Computed values

| Crystal | Space group | Case | observed | Functional | Remark | Result |
|---|---|---|---|---|---|---|
| IrGe on Ge(001) | - | - | - | r²SCAN with HSE06 band edges | - | n-type barrier height 0.696 eV; p-type barrier height -0.0432 eV |
| orthorhombic GdPS | Pnma, orthorhombic | T/K = 300 | - | r2SCAN | - | lattice thermal conductivity κL 6.3 W/(m K); isotopically pure lattice thermal conductivity 6.4 W/(m K); κ_lat (grain size 100 nm) 4.2 W/(m K); lattice thermal diffusivity 3.5 mm²/s; isochoric heat capacity per unit volume 1.83 MJ/(m³ K); heat-capacity-weighted anharmonic phonon linewidth as a percentage of frequency 0.91 |
| orthorhombic SnSi7 | Amm2, orthorhombic | uniaxial [001] strain of +2.25% | - | r2SCAN | - | computed band-gap energy 0.25 eV |
| monoclinic MnAlB | C2/m, monoclinic | - | - | r2SCAN | - | spin-spiral energy gain over the lowest collinear state 0.0 meV per magnetic atom; portion of the energy cost of twisting the magnetic order offset by frustrated couplings 20 %; deviation from collinearity of the nearest mutually rotated spins in the spin spiral 0.00 degrees; spin-spiral rotation angle per unit length 0 ° per nm |
| monoclinic Mn2Ta2O7 | C2/m, monoclinic | T/K = 300 | - | r²SCAN+U | - | median mean free path of heat-carrying phonons 8.1 nm; median heat-carrier speed 2.2 km/s; median lifetime of the phonons responsible for heat conduction 3.0 ps |
| beta-PtI2 | P21/c | - | - | r²SCAN+rVV10 | - | electron mass 4° off the [101] direction 0.46 m_0; conduction-band effective mass along b 0.57 m_0; electron mass 6° off the [10−1] direction 2.7 m_0 |
| Sr3MgGe2O8 | C2/c | - | - | r2SCAN | - | enthalpy of formation -2.70 eV atom⁻¹ |
| inverse trirutile V2WO6 | - | - | - | r²SCAN+U | - | enthalpy of formation -2.42 eV atom⁻¹ |
| BaMgAgSb2 | I-4m2 | - | - | r²SCAN+rVV10 | - | real part of the dielectric constant at a wavelength of 633 nm 7.6; imaginary part of the dielectric function at 633 nm 8.2 |
| Pb2Pa2O7 | Cmmm | - | - | r²SCAN shifted to the HSE06 gap | - | refractive index along the a axis at 589 nm 2.45; nb(589 nm) 2.30; index of refraction along c at a wavelength of 589 nm 2.32 |
| silicon yttrium oxynitride glass (Y/(Si+Y) = 0.08, N/(N+O) = 0.1) | - | - | - | a learned potential | - | density ρ 2.535 g/cc; atomic number density 70.070 atoms/nm³; average cation coordination number 4.147 |
| monoclinic Ti2PtSi2 | C2/m, monoclinic | - | - | r2SCAN | - | unscreened free-carrier plasma energy ħω_p 2.50 eV; smallest eigenvalue of the unscreened plasma frequency tensor 2.31 eV; lowest volume plasmon energy Ep 19.12 eV; solar absorptance of an opaque sample 45 %; visible transmittance T_vis at a film thickness of 10 nm 24 %; width of the hyperbolic frequency range 0.00 eV |
| Ag2CuSbSe4 | I-42m | - | - | vdW-DF2 | - | mean atomic volume 29.4 Å³/atom |
| monoclinic Ca2Zn2Bi3(10-1) surface | C2/m, monoclinic | terminated by Zn over CaBi2 | - | r²SCAN+rVV10 | - | change in distance of the outermost Zn atoms from the slab midplane on relaxation -0.85 Å |
| Mg3Pd4Bi | Im-3m | - | - | r²SCAN+rVV10 | - | density ρ 8.74 g/cc; E_compound − E_competing phases 50 meV per atom; cohesive energy 3.77 eV atom⁻¹; electronic density of states at the Fermi level N(EF) 0.38 per eV per atom |
| rhombohedral ScRhF6 | R-3, rhombohedral | holes | - | HSE06 with spin–orbit coupling | The holes are so heavy that they may hop rather than move in bands, which the calculation assumes | thermoelectric power (TEP) at 600 K with doping of 1e+18 per cubic centimetre 875 uV/K; thermoelectric power (TEP) at 600 K with doping of 1e+19 per cubic centimetre 677 uV/K; thermoelectric power (TEP) at 600 K with doping of 1e+20 per cubic centimetre 478 uV/K; thermoelectric power (TEP) at 600 K with doping of 1e+21 per cubic centimetre 279 uV/K |
| orthorhombic TiCo3CuAl | Amm2, orthorhombic | - | - | MACE-MPA-0 (machine-learned potential) | - | mean atomic volume 12.2 Å³/atom |
| chalcopyrite magnesium silicon arsenide | - | -4.5% (100) biaxial strain | unstrained MgSiAs2 (I-42d): band gap 1.83 eV | r²SCAN0 | - | computed smallest valence-to-conduction band gap at the same k-point 2.324 eV; median of the energy distribution of optical transitions 5.847 eV |
| trigonal AlSi3C3N | P3m1, trigonal | - | - | PBE0 | - | enthalpy of formation -0.56 eV atom⁻¹ |
| monoclinic C6H9N2O5P | Cc, monoclinic | - | - | r²SCAN with spin–orbit coupling | - | spin splitting ΔEVB 0.00 meV; conduction-band spin splitting 0.00 meV |
| tetragonal MgV2O4 | I4_1/a, tetragonal | - | - | r²SCAN+U | - | G-modulus 71 GPa; Young's modulus 187 GPa |
| tetragonal Sr2Au3Zn4Bi | P-4m2, tetragonal | - | - | r2SCAN | - | unscreened free-carrier plasma energy ħω_p 3.96 eV; smallest eigenvalue of the unscreened plasma frequency tensor 1.74 eV; lowest volume plasmon energy Ep 10.90 eV; LSPR quality factor −ε′/ε″ (λ = 633 nm) 0.42; solar absorptance of an opaque sample 34 %; visible transmittance T_vis at a film thickness of 10 nm 23 % |
| tetragonal Ru2Rh3CoAl6 | I4/mmm, tetragonal | neutral Ru-on-Al antisite (next to 2 Co, 4 Rh and 2 Ru), 24-atom supercell | - | HSEsol | - | electronic density of states near the Fermi level (within about 0.4 eV) 0.235 states/eV per atom; spin polarisation of the electronic states near the Fermi level 4.45 %; highest spin magnetic moment among all atomic sites 1.726 μB |
| delafossite CuCrO2(1-102) on top of cubic CaS(100) | - | - | - | r²SCAN+rVV10 with HSE06 band edges | - | valence band step from CaS to CuCrO2 0.0731 eV; conduction band step from CaS to CuCrO2 -0.0622 eV |